Computed values

In the lab, Li4SiO4 (P21/m) shows a Young's modulus of 138 GPa (ceramic) and a Poisson's ratio of 0.24 (polycrystal, 293 K, 10% porosity). Calculations on tetralithium silicate (Li4SiO4) in Cmcm with MACE-MPA-0 (machine-learned potential) yield a polycrystalline shear modulus in the Voigt-Reuss-Hill approximation of 53.91 GPa, a VRH Young's modulus of 134.4 GPa, a Hill-averaged Poisson ratio of 0.247, a polycrystalline P-wave velocity of 8.286 km/s, a transverse wave speed c_T in a polycrystalline solid of 4.805 km/s and a θ_D from the mean sound velocity of 750.4 K.
Calculations on cobalt(II) aluminate (CoAl2O4) in Fd-3m with HSE (remark: not the ground state) yield a magnetic moment per atom of 0.43 μ_B/atom.
In the lab, unstrained AlAs (zinc blende, F-43m) shows a highest zone-centre phonon of 363 cm⁻¹ (Raman). Calculations on zincblende aluminium arsenide (+1.6% [001] uniaxial strain) with PET-OMAD-S (machine-learned potential) (remark: without LO-TO splitting) yield a maximum zone-center phonon frequency (no LO-TO splitting) of 349 1/cm.
Experiment gives GdAl2 (C15, Fd-3m) a saturation moment per atom of 2.33 μB. Calculations on GdAl2 in P6_3/mmc with GGA-PBE yield a magnetic moment per atom of 2.45 μ_B/atom.
Calculations on YBO3 in R-3c with r2SCAN+rVV10 yield a crystallographic density D_x of 4.16 g cm⁻³ and an atomization energy per atom of 7.23 eV per atom.
With GGA-PBEsol, we obtain for BeZn2S3 in P3m1 a m_e* of 0.22 mₑ.
With PBE with spin-orbit coupling, by independent particles and with the shift to HSE06's gap, we obtain for AuGaO3 in Pmma (gap: HSE06, wavelength: 589, thickness: 500) an IPA optical dielectric constant including spin-orbit interaction of 5.26.
With r²SCAN, we obtain for BaLaGaO4 in P2_12_12_1 a particle elongation (Gibbs–Wulff construction) of 1.07, a degree of flatness of the equilibrium particle shape of 1.04, a dominant facet family's share of the equilibrium crystal shape (ECS) area of 23 %, an average surface energy γ_avg of the Wulff particle of 1.04 J m-2, a ΔE_f (5 nm particle) of -2.865 eV per atom and a sphericity of the equilibrium crystal shape of 0.95.
Calculations on RbSrBiO3 in P63 with Slack's formula on r2SCAN's elastic constants yield a lattice thermal conductivity at room temperature from the Slack model of 2.6 W/mK.
As measured, PbTiO3 (P4mm) has a formation enthalpy of -1194 kJ/mol (298 K, Kubaschewski's thermochemical tables). With LDA, we obtain for lead(II) titanate (PbTiO3) in P4mm a formation enthalpy of -2.62 eV per atom.
Calculations on NaAl3V2O9 in P-3 with r²SCAN (remark: the magnetic order is undecided) yield a magnetic moment per atom of 0.13 μ_B/atom.
Calculations on Ge3As2Te3 in R3m with r2SCAN+D4 yield a crystallographic density D_x of 5.86 g cm⁻³ and a Fermi-level density of states of 0.07 per eV per atom.
Calculations on Zr2Zn3Ga3 in Fmmm with r²SCAN yield a 300 K resistivity of 8-nm-wide square nanowires calculated with the r²SCAN functional of 30.6 micro-ohm cm.
Calculations on cristobalite-type BPO4 in I-4 (-1.5% biaxial strain in the (100) plane) with PET-OMAD-S+D3(BJ) (machine-learned potential) yield a directionally averaged lattice thermal conductivity κ_L at room temperature of 49.77 W/mK, a phonon thermal conductivity κ_ph in the plane normal to c at room temperature of 52.58 W/mK, a κ_L along the c axis at room temperature of 44.16 W/mK and an average κ_L at room temperature (isotopically pure) of 50.03 W/mK.
With r2SCAN+rVV10, we obtain for CuPd2Br2Cl4 in P-1 a crystallographic density D_x of 4.38 g cm⁻³, an energy above the lowest-energy combination of other phases of 29 meV/atom and an atomization energy per atom of 2.97 eV per atom.
Calculations on ScGa2AlN4 in P-42m with PET-OMat-S (machine-learned potential) (remark: without LO-TO splitting) yield a maximum zone-center phonon frequency (no LO-TO splitting) of 676 1/cm.
With PBEsol+DMFT at 600 K, we obtain for Ba3MnSe5 in P6_3/m (double counting: following, kelvin: 600) a magnetic-ion character at the poorer band edge in DMFT, set to 0 if gapless or if a wide band determines the gap of 0.0 %.
With r2SCAN+rVV10, we obtain for ZrSnTe in P4/nmm (wavelength: 633, thickness: 10) a CIELAB chroma of 1, a solar-weighted absorptance of a planar surface of 52 %, a visible light transmittance of a film 10 nm thick of 22 %, a spectral bandwidth of optical hyperbolicity of 0.40 eV and a reflectance contrast between polarisations at 633 nm of 3 points.
Calculations on Fe3O5 in P-1 with r2SCAN+U yield an atomic volume of 10.1 Å^3/atom.
With GGA-PBE, we obtain for CsMnTe2 in I-4m2 an atomic volume of 37.9 Å^3/atom.
Calculations on NaYO2 in R3m with HSE yield a magnetic moment per atom of 0.00 μ_B/atom.
With r2SCAN+rVV10, we obtain for KNaHF in R3m an atomic volume of 16.1 Å^3/atom.
Calculations on TcP in Pnma with PBEsol with the coupling to phonons yield an electronic specific heat coefficient γ of 5.27 mJ/(mol K²).
With r2SCAN+U, we obtain for LiNi2RhO4 in Cmmm a max. AM spin splitting of 0.46 eV, an avg. altermagnetic splitting ΔE_avg of 0.035 eV and an altermagnetic (AM) stabilisation energy ΔE = min(E_non-AM) − min(E_AM) of 1.0 meV per magnetic atom.